Calculated properties

At the PBEsol level, Te [Pm-3m] (at 4.5 GPa) shows a unit-cell edge length a of 3.084 angstrom, a crystal density of 7.223 g/cm3, an average nearest-neighbor distance ⟨d_NN⟩ of 3.084 angstrom, a shortest Te–neighbor distance in the first coordination shell of 3.084 angstrom, a distance from tellurium to the furthest atom in its first coordination sphere of 3.084 angstrom and a relative change in volume ΔV/V_0 of -6.352 %. Experiment gives Te (A8, P3121) at ambient pressure a density of 6.23 g/cm³ (X-ray). According to HSE06, AgLi2LaP2 [P-3m1] (-1.5% uniaxial strain along [0001]) has a unit-cell edge length a of 4.283 angstrom, a cell length c of 6.775 angstrom, a crystal density of 4.976 g/cm3, an average nearest-neighbor distance ⟨d_NN⟩ of 2.658 angstrom, a shortest P–neighbor distance in the first coordination shell of 2.570 angstrom and a distance from phosphorus to the furthest atom in its first coordination sphere of 3.020 angstrom. At the r2SCAN level, Al5N3PAs [R3m] shows a unit-cell edge length a of 3.384 angstrom, a cell length c of 43.01 angstrom, a crystal density of 3.304 g/cm3 and an average nearest-neighbor distance ⟨d_NN⟩ of 2.022 angstrom. According to r2SCAN, TaRhSn [F-43m] has a unit-cell edge length a of 6.155 angstrom, a crystal density of 11.47 g/cm3 and an average nearest-neighbor distance ⟨d_NN⟩ of 2.665 angstrom. According to r2SCAN, Sc4La3BiO12 [P1] (+2% biaxial strain in the (001) plane) has a unit-cell edge length a of 5.859 angstrom, a cell parameter along the b axis of 5.862 angstrom, a cell length c of 9.856 angstrom, a crystal density of 5.999 g/cm3, an average nearest-neighbor distance ⟨d_NN⟩ of 2.144 angstrom and a shortest O–neighbor distance in the first coordination shell of 2.028 angstrom. At the r2SCAN+rVV10 level, Ta2MoSe2Te4 [P3m1] shows a unit-cell edge length a of 3.557 angstrom, a cell length c of 21.24 angstrom, a crystal density of 8.036 g/cm3 and an average nearest-neighbor distance ⟨d_NN⟩ of 2.714 angstrom. At the PBEsol level, a (110) thin film of Ba3Ga2 (about 12 Å thick) shows a unit-cell edge length a of 6.311 angstrom, a cell parameter along the b axis of 9.190 angstrom, an average nearest-neighbor distance ⟨d_NN⟩ of 3.035 angstrom and a geometric thickness (center to center of the outermost atoms) of 10.52 angstrom. At the r2SCAN+D3 level, palladium cobaltate delafossite shows a unit-cell edge length a of 2.814 angstrom and a cell length c of 17.718 angstrom. In experiments on it, a = 2.83, c = 17.73 Å (3R delafossite, 300 K). At the r2SCAN level, La4AgZn3 [P4/mmm] shows a unit-cell edge length a of 3.786 angstrom and a cell length c of 14.95 angstrom. At the r2SCAN level, CdHg4Zn3S8 [P3m1] shows a unit-cell edge length a of 4.019 angstrom and a cell length c of 26.79 angstrom. According to r2SCAN, ZrNiSi [Pnma] has a unit-cell edge length a of 6.467 angstrom, a cell parameter along the b axis of 3.801 angstrom, a cell length c of 7.250 angstrom, a crystal density of 6.633 g/cm3 and an average nearest-neighbor distance ⟨d_NN⟩ of 2.471 angstrom. As measured, it has a = 6.47, b = 3.815, c = 7.263 Å (quoted from experiment, on the paper's own axes). At the r2SCAN level, MgYSn2 [P4/mmm] shows a unit-cell edge length a of 4.754 angstrom, a cell length c of 4.363 angstrom, a crystal density of 5.904 g/cm3, an average nearest-neighbor distance ⟨d_NN⟩ of 3.226 angstrom, a shortest Sn–neighbor distance in the first coordination shell of 3.226 angstrom and a distance from tin to the furthest atom in its first coordination sphere of 3.362 angstrom. At the BLYP level, hexagonal LaBr3 [P63/m] shows a unit-cell edge length a of 8.504 angstrom and a cell length c of 4.496 angstrom. In experiments on LaBr3 (P63/m), a = 7.97, c = 4.51 Å (Y(OH)3 type). At the r2SCAN level, In5AlN3P3 [P3m1] shows a unit-cell edge length a of 3.795 angstrom, a cell length c of 18.69 angstrom, a crystal density of 5.245 g/cm3, an average nearest-neighbor distance ⟨d_NN⟩ of 2.221 angstrom, a shortest N–neighbor distance in the first coordination shell of 1.880 angstrom and a distance from nitrogen to the furthest atom in its first coordination sphere of 2.272 angstrom. According to PBEsol, Ti2Sn [P6_3/mmc] has a unit-cell edge length a of 4.692 angstrom, a cell length c of 5.568 angstrom, a crystal density of 6.708 g/cm3 and an average nearest-neighbor distance ⟨d_NN⟩ of 2.734 angstrom. In experiments on it, a = 4.653, c = 5.7 Å (Ni2In type). According to r2SCAN, chalcopyrite cadmium germanium phosphide has a unit-cell edge length a of 5.757 angstrom and a cell length c of 10.835 angstrom. When it is measured, a = 5.741, c = 10.775 Å (chalcopyrite, 298 K).